r²SCAN predicts that Ba3HfMn2O9 [P-3m1] (+4.5% shear strain between [0001] and [11-20]) has a largest on-site spin moment of 2.759 μB, a strain energy Es of 8.927 meV/atom and a shear stress component of 5.034 GPa. rVV10 predicts that CuC4N2H4Cl2 [C2/m, #12] (P = 3 GPa) has a largest on-site spin moment of 0.539 μB. HSE06 gives Fe2CuPdTe8 [C2/m] (remark: doubtful: the run may have ended in a false, metastable or unconverged electronic or spin state) a largest on-site spin moment of 0.116 μB. HSE06+D3 predicts that CuAs2O6 [P-1, #2] (uniaxial strain ∥ [010]: -2.4%, transverse dimensions constant) has a largest on-site spin moment of 0.721 μB, a strain energy Es of 5.302 meV/atom and a uniaxial stress (+ tensile, − compressive) of -4.862 GPa. r²SCAN predicts that VOF2 [P21/c] has a largest on-site spin moment of 0.818 μB. r²SCAN gives MnCu2SiSe4 [I-42m, #121] (+1.6% biaxial strain parallel to (001), zero out-of-plane strain) a largest on-site spin moment of 4.469 μB, a strain energy Es of 5.093 meV/atom and a mean in-plane stress σ∥ (positive = tensile) of 2.274 GPa. PBE0 gives SnVO4 [Cmmm, #65] a largest on-site spin moment of 0.874 μB. r2SCAN+D3(BJ) gives C12H12Br2Cl2CuN2 [P-1] (+3% biaxial strain in the (001) plane, other dimensions held) a largest on-site spin moment of 0.544 μB. vdW-DF gives CuNa2F4 [P2_1/c, #14] a largest on-site spin moment of 0.667 μB. Experimentally, VYO3 (phase not stated) has an ordered moment of 1 μB (for V, C-type phase between 77 and 116 K, noncollinear, neutron scattering). PBEsol predicts that VYO3 [Pm-3m, #221] (remark: doubtful) has a largest on-site spin moment of 0.371 μB. PBEsol gives AlCr [Fd-3m, #227] a largest on-site spin moment of 1.331 μB. MGGAC gives As_Sn in SnTlFe2O6 [R3, #146] (1 in every 4 substituted) a largest on-site spin moment of 4.061 μB. HSE06+D3(BJ) gives Sn2VHfS8 [P3m1, #156] (+1% biaxial strain parallel to (0001), zero out-of-plane strain) a largest on-site spin moment of 1.215 μB. HSE03 predicts that the (010) face of IrRb4O4 [C2/m, #12] (d_slab = 12.9 Å) has a largest on-site spin moment of 1.407 μB. r²SCAN predicts that LiFeHf2O6 [R3] (on the lattice of LiFeTi2O6) has a largest on-site spin moment of 4.006 μB. HSEsol gives CaFe3O4 [Pm-3m] (spins parallel) a largest on-site spin moment of 3.528 μB. PBEsol+SOC predicts that H2NiC2N4 [Pnnm] has a largest on-site spin moment of 1.466 μB and a maximum absolute local orbital moment of 0.108 μB. r2SCAN+D3(BJ)-ATM gives the (100) face of VTiO4 [Pmma, #51] (d_slab = 5.7 Å) (remark: doubtful: the result may have an error that comes from the set-up or the analysis) a largest on-site spin moment of 0.954 μB. HSE06 gives PdMnTe [R3m, #160] a largest on-site spin moment of 4.426 μB. HISS predicts that AmLaI6 [P-3, #147] ((2+2) SL) has a largest on-site spin moment of 5.946 μB. PBEsol gives MgV2O5 [Cmcm] a largest on-site spin moment of 0.984 μB. PBEsol gives Mn3TaZr2 [P4/mmm, #123] (remark: doubtful) a largest on-site spin moment of 0.528 μB. Measurements on FeSO4F (C2/c) find an ordered moment of 4.32 μB (for Fe, 2 K, neutron powder diffraction). r²SCAN predicts that FeSO4F [C2/c] (remark: not the ground state) has a largest on-site spin moment of 4.140 μB. r²SCAN gives MoLi2F6 [P312, #149] ((0001) in-plane biaxial strain of -1%) a largest on-site spin moment of 1.705 μB, a strain energy Es of -14.79 meV/atom and a mean in-plane stress σ∥ (positive = tensile) of -0.655 GPa.